First-principles data

## Li3Zn2SbO6 in #12, hole carriers
HSE06 + spin-orbit coupling results
absolute Seebeck coefficient S(T = 300 K) at doping level N = 1e+18 cm⁻³: 711 μV/K
absolute Seebeck coefficient S(T = 300 K) at doping level N = 1e+19 cm⁻³: 514 μV/K
absolute Seebeck coefficient S(T = 300 K) at doping level N = 1e+20 cm⁻³: 320 μV/K
absolute Seebeck coefficient S(T = 300 K) at doping level N = 1e+21 cm⁻³: 156 μV/K

## purple plague (AuAl2), aluminum-site tungsten, site fraction 1/16
HSE06 hybrid DFT results
electronic DOS in a window of about ±0.4 eV centered on the Fermi energy: 0.221 states/eV per atom

## Mn2CuMoO6 in #146
r2SCAN-L results
net magnetic moment μ: 0.7 μB per atom

## Cu3Zn3Ga in #65
r2SCAN meta-GGA results
number of electrons in occupied 3d states per Cu atom: 9.8
copper 3d band centre (filled states only, Fermi level at zero): -3.57 eV
number of electrons in occupied 3d states per Zn atom: 10
zinc 3d band centre (filled states only, Fermi level at zero): -7.69 eV
number of electrons in occupied 4s states per Ga atom: 1.5
gallium 4s band centre (filled states only, Fermi level at zero): -7.01 eV

## Sr2ZnRhO6 in #14
r2SCAN meta-GGA results
heat of formation: -1.9 eV/atom

## Ba3In2Ge3 in Cmcm
r2SCAN meta-GGA results
density of states at the Fermi level: 0.18 per eV per atom

## Li8SnO6 in #148, hole carriers
r2SCAN + spin-orbit coupling results
peak relaxation-time-normalized power factor at 300 K: 29 ×10¹⁰ W/(m K² s)
peak relaxation-time-normalized power factor at 600 K: 40 ×10¹⁰ W/(m K² s)
peak relaxation-time-normalized power factor at 900 K: 40 ×10¹⁰ W/(m K² s)

## Ba6In2O in Fm-3m
r2SCAN meta-GGA results
number of interstitial electrons per formula unit: 0.37

## Ba6TeSe2S3 in C2/m
r2SCAN+rVV10 results
vib. free energy (50 K): 20 meV/atom
vib. free energy (100 K): 13 meV/atom
vib. free energy (200 K): -14 meV/atom
vib. free energy (298 K): -54 meV/atom
vib. free energy (600 K): -218 meV/atom
vib. free energy (1000 K): -496 meV/atom

## RbFeMo2O8 in #164
vdW-DF-cx results
μ_spin(Fe): 3.76 μB
experiment: RbFeMo2O8 (P-3): ordered moment = 3.9 μB (for Fe)

## USnN in #129
r2SCAN meta-GGA results
ε2^inter(0.5 eV): 39
ε2^inter(0.75 eV): 30
ε2^inter(1 eV): 23
ε2^inter(1.25 eV): 26
ε2^inter(1.5 eV): 23
ε2^inter(2 eV): 17

## LaNi2RuB in #123
r2SCAN meta-GGA results
size of the Ni NMR quadrupolar coupling CQ: 3.79 MHz
Ni NQR frequency ν_NQR (highest line): 1.92 MHz
main component Vzz of the EFG tensor at Ru: -7.48 ×10²¹ V/m²
Ru quadrupolar asymmetry parameter ηQ: 0.00
size of the Ru NMR quadrupolar coupling CQ: 83.2 MHz
Ru NQR frequency ν_NQR (highest line): 25.0 MHz